Computed values

Q: What does r2SCAN give for Ca$_{10}$AlTi$_8$TaSi$_{10}$O$_{50}$ (#2)?
A: The quadrupole coupling size (Ta) is 4188 MHz and the highest NQR line (Ta) is 893 MHz.

Q: What does r2SCAN give for V2Mn (I4/mmm)?
A: The resistivity times mean free path along worst axis is 16.8 ×10⁻¹⁶ Ω m².

Q: What does r2SCAN give for a neutral oxygen-site vacancy in alpha-quartz silicon dioxide (#152) (oxygen-rich environment)?
A: The defect formation energy is 5.61 eV.

Task: estimate the optPBE-vdW result for tetragonal manganese mononitride ((001)-plane biaxial strain: +2.4%).
Answer: density of states within about 0.4 eV of the Fermi level 0.461 states/eV per atom, largest spin moment on one atom 3.169 μB, energy relative to the unstrained cell 13.57 meV/atom and mean in-plane stress, positive in tension 9.083 GPa
Experiment gives unstrained MnN (theta-MnN, tetragonally distorted NaCl type, I4/mmm) an ordered moment of 3.3 μB (for Mn, 300 K, neutron powder diffraction).

Task: estimate the r2SCAN+rVV10 with HSE06 band edges result for P-3m1 Ge2Sb2Te5(0001) on P63/mmc WSe2(0001).
Answer: valence offset (film less substrate) 0.33 eV and conduction offset (film less substrate) -0.75 eV

Q: What does HISS give for C$_5$FeO$_5$ (#15) ((001)-plane biaxial strain: +2%)?
A: The mean electron mass is 3.37 electron masses.

Task: estimate the r2SCAN result for Sr$_2$RuTaO$_6$ (#12).
Answer: Curie temperature 268 K, mean field temperature 344 K, Curie Weiss temperature 344 K and magnon bandwidth 274 meV

Task: estimate the r2SCAN+DMFT at 600 K, paramagnetic result for bilayer manganite Sr$_2$NdMn$_2$O$_7$ (remark: 4f moments left out; 4f levels left out).
Answer: instantaneous local moment by DMFT 3.138 μB, lasting local moment by DMFT 2.92 μB and paramagnet's gap by DMFT 0.0 eV

Q: What does HSE06 give for vacancy-ordered double perovskite Rb2ZrCl6 (Fm-3m)?
A: The electronic permittivity is 2.87, the refractive index is 1.69, the birefringence is 0.000, the reflectance below the gap is 0.066 and the electronic polarisability is 23.3 Å³ per formula unit.

Q: What does r2SCAN give for Na$_2$Cu$_2$S$_3$ (#12)?
A: The plasma frequency is 1.93 eV, the rms Fermi velocity is 2.08 ×10⁵ m/s, the resistivity times mean free path is 29.2 ×10⁻¹⁶ Ω m², the lowest plasma frequency is 1.11 eV, the highest plasma frequency is 2.81 eV and the resistivity times mean free path along best axis is 14.2 ×10⁻¹⁶ Ω m².

Task: estimate the r2SCAN result for CdSiN2 (Pna21).
Answer: energy of formation -0.73 eV per atom

Task: estimate the r2SCAN+rVV10 result for molybdic oxide-II ([100]–[010] shear strain: +3%) (remark: doubtful: two programs disagree under rev-vdW-DF2).
Answer: mean electron mass 1.07 electron masses

Q: What does PBEsol give for Ra$_2$SrBr$_6$ (#189)?
A: The lowest optical phonon at the zone centre (negative if imaginary) is 43.59 cm⁻¹, the mean electronic relative permittivity is 3.864, the long-wavelength refractive index (mean over directions) is 1.966 and the birefringence (extraordinary less ordinary index) is -0.038.

Q: What does r2SCAN+rVV10 give for Y$_6$As$_5$Te (#12)?
A: The field gradient Vzz (Te) is -0.36 ×10²¹ V/m² and the field gradient's asymmetry (Te) is 0.74.

Q: What does r2SCAN give for BiIn$_2$SbO$_8$ (#65)?
A: The electrons per atom (filled shells, Bi 6s) is 1.0, the band centre from the valence band top (filled shells, Bi 6s) is -9.08 eV, the electrons per atom (filled shells, Bi 6p) is 1.1, the band centre from the valence band top (filled shells, Bi 6p) is -4.16 eV, the electrons per atom (filled shells, In 5s) is 0.5 and the band centre from the valence band top (filled shells, In 5s) is -4.95 eV.

Q: What does r2SCAN give for Ba2YF7 (P21/c)?
A: The computed band gap is 7.86 eV.

Task: estimate the r2SCAN result for TiTa$_4$Mo (#12).
Answer: absorption of a small sphere in water (400 to 700 nm) 14 μm²/μm³ and absorption of a small sphere in water (700 to 1350 nm) 4.7 μm²/μm³

Task: estimate the r2SCAN result for Ca$_2$Mg$_3$Pd$_2$ (#12).
Answer: resistivity times mean free path along worst axis 17.3 ×10⁻¹⁶ Ω m²

Q: What does r2SCAN give for CuGa5O8 (F-43m) (at 300 K)?
A: The median free path (heat carriers) is 14 nm, the median speed (heat carriers) is 2.9 km/s and the median lifetime (heat carriers) is 4.9 ps.

Q: What does r2SCAN+rVV10 give for cubic Si(100) with a cubic MgS(100) overlayer, coincidence cell 3?
A: The work of separation is 0.973 J/m², the shortest distance across is 2.42 Å and the interface dipole is -2.10 eV.

Q: What does r2SCAN give for the (131) surface of Zr6C3N2 (C2/m) (ending in Zr6C3N2 over Zr6C3N2)?
A: The tensile surface stress averaged over directions is 3.1 N/m.

Task: estimate the r2SCAN result for SrPbGeO$_5$ (#15).
Answer: mean electron mass 0.41 electron masses

Task: estimate the r2SCAN result for KTlSc2S4 (P-6m2).
Answer: distance to the next valence band 0.34 eV

Task: estimate the PET-OMAD-S+D3(BJ) (machine-learned potential) result for Sc$_2$InYN$_4$ (#65) (remark: without LO-TO splitting).
Answer: top optical phonon 643 cm⁻¹